First-principles data

Boltzmann equation in r²SCAN+rVV10 run on ordered Hg0.25Cd0.75Se in No. 215 finished: wave-like tunneling fraction of the lattice thermal conductivity at 300 K from the Boltzmann transport equation with r2SCAN = 8.81 %, κL anisotropy (max/min) at 300 K from the r²SCAN phonon BTE = 1.00, lattice contribution to the thermal conductivity along the least conducting axis at 300 K, calculated by solving the BTE with the r²SCAN functional = 1.19 W/m-K, average phonon broadening relative to mode frequency at 300 K from the BTE with the r2SCAN functional = 3.40 %, BTE-calculated mean phonon thermal conductivity κph at 300 K using the r²SCAN functional = 1.19 W/m-K
Boltzmann equation in r²SCAN run on InHf2N in No. 194 finished: wave-like tunneling fraction of the lattice thermal conductivity at 300 K from the Boltzmann transport equation with r2SCAN = 0.47 %, average phonon broadening relative to mode frequency at 300 K from the BTE with the r2SCAN functional = 0.75 %
Boltzmann equation in r²SCAN+rVV10 run on 4H-lead(II) iodide finished: wave-like tunneling fraction of the lattice thermal conductivity at 300 K from the Boltzmann transport equation with r2SCAN = 7.70 %, κL anisotropy (max/min) at 300 K from the r²SCAN phonon BTE = 2.29, lattice contribution to the thermal conductivity along the least conducting axis at 300 K, calculated by solving the BTE with the r²SCAN functional = 0.38 W/m-K, average phonon broadening relative to mode frequency at 300 K from the BTE with the r2SCAN functional = 4.64 %, BTE-calculated mean phonon thermal conductivity κph at 300 K using the r²SCAN functional = 0.70 W/m-K, average lattice thermal conductivity at 300 K for a grain size of 20 nm (r2SCAN+rVV10) = 0.420 W/m-K
Boltzmann equation in r²SCAN+rVV10 run on InLa3S6 in No. 148 finished: wave-like tunneling fraction of the lattice thermal conductivity at 300 K from the Boltzmann transport equation with r2SCAN = 11.59 %, κL anisotropy (max/min) at 300 K from the r²SCAN phonon BTE = 1.45, lattice contribution to the thermal conductivity along the least conducting axis at 300 K, calculated by solving the BTE with the r²SCAN functional = 1.87 W/m-K, average phonon broadening relative to mode frequency at 300 K from the BTE with the r2SCAN functional = 2.42 %, r²SCAN+rVV10 κl,avg at T = 300 K = 2.44 W/m-K
Boltzmann equation in r²SCAN run on lanthanum stannate in No. 227 finished: wave-like tunneling fraction of the lattice thermal conductivity at 300 K from the Boltzmann transport equation with r2SCAN = 5.72 %, κL anisotropy (max/min) at 300 K from the r²SCAN phonon BTE = 1.00, lattice contribution to the thermal conductivity along the least conducting axis at 300 K, calculated by solving the BTE with the r²SCAN functional = 7.41 W/m-K, average phonon broadening relative to mode frequency at 300 K from the BTE with the r2SCAN functional = 2.06 %, BTE-calculated mean phonon thermal conductivity κph at 300 K using the r²SCAN functional = 7.41 W/m-K, isotropically averaged lattice contribution to the thermal conductivity for a crystallite size of 20 nm at 300 K (DFT, r2SCAN) = 2.4 W/m-K
Boltzmann equation in r²SCAN+rVV10 run on cubic boron arsenide in No. 216 finished: wave-like tunneling fraction of the lattice thermal conductivity at 300 K from the Boltzmann transport equation with r2SCAN = 0.04 %, κL anisotropy (max/min) at 300 K from the r²SCAN phonon BTE = 1.00, lattice contribution to the thermal conductivity along the least conducting axis at 300 K, calculated by solving the BTE with the r²SCAN functional = 1432.56 W/m-K, mean fractional phonon linewidth ⟨Γ/ω⟩ at T = 300 K from vdW-corrected r²SCAN = 0.0 %, BTE-calculated mean phonon thermal conductivity κph at 300 K using the r²SCAN functional = 1432.56 W/m-K [observed: thermal conductivity 1000 W/(m K) (zincblende, single crystal, grown by chemical vapor transport)]
Boltzmann equation in r²SCAN run on chalcopyrite CuGaS2 in I-42d finished: wave-like tunneling fraction of the lattice thermal conductivity at 300 K from the Boltzmann transport equation with r2SCAN = 1.52 %, κL anisotropy (max/min) at 300 K from the r²SCAN phonon BTE = 1.13, lattice contribution to the thermal conductivity along the least conducting axis at 300 K, calculated by solving the BTE with the r²SCAN functional = 10.66 W/m-K, average phonon broadening relative to mode frequency at 300 K from the BTE with the r2SCAN functional = 2.78 %, BTE-calculated mean phonon thermal conductivity κph at 300 K using the r²SCAN functional = 11.11 W/m-K [observed: thermal conductivity 9.3 W/(m K) (295 K)]
Boltzmann equation in r²SCAN run on zircon-type samarium vanadate finished: wave-like tunneling fraction of the lattice thermal conductivity at 300 K from the Boltzmann transport equation with r2SCAN = 3.43 %, κL anisotropy (max/min) at 300 K from the r²SCAN phonon BTE = 1.27, minimum over directions of the r2SCAN lattice thermal conductivity (LTC) at 300 K = 8.20 W/m-K, average phonon broadening relative to mode frequency at 300 K from the BTE with the r2SCAN functional = 1.95 %, BTE-calculated mean phonon thermal conductivity κph at 300 K using the r²SCAN functional = 8.95 W/m-K
Boltzmann equation in r²SCAN run on ZnCaTeS in No. 160 finished: wave-like tunneling fraction of the lattice thermal conductivity at 300 K from the Boltzmann transport equation with r2SCAN = 1.93 %, κL anisotropy (max/min) at 300 K from the r²SCAN phonon BTE = 2.67, lattice contribution to the thermal conductivity along the least conducting axis at 300 K, calculated by solving the BTE with the r²SCAN functional = 1.87 W/m-K, average phonon broadening relative to mode frequency at 300 K from the BTE with the r2SCAN functional = 2.20 %, avg. lattice thermal conductivity (LTC) at 300 K with the r2SCAN meta-GGA = 3.96 W/m-K
Boltzmann equation in r²SCAN run on AlScMgO4 in No. 160 finished: wave-like tunneling fraction of the lattice thermal conductivity at 300 K from the Boltzmann transport equation with r2SCAN = 1.44 %, lattice thermal conductivity anisotropy κ_max/κ_min at 300 K (r2SCAN) = 1.46, minimum over directions of the r2SCAN lattice thermal conductivity (LTC) at 300 K = 17.93 W/m-K, mean phonon Γ/ω (r2SCAN, 300 K) = 1.5 %, BTE-calculated mean phonon thermal conductivity κph at 300 K using the r²SCAN functional = 23.46 W/m-K [observed: AlScMgO4 (R-3m): thermal conductivity 6.2 W/(m K) (295 K, dc heated bar)]